Computed values

Calculations on AlB2-type ScB2 in P6/mmm with DFT (r2SCAN) yield a cell volume per atom of 10.1 A^3/atom. Measurements on it find a volume of 10.08 Å³/atom (diffraction).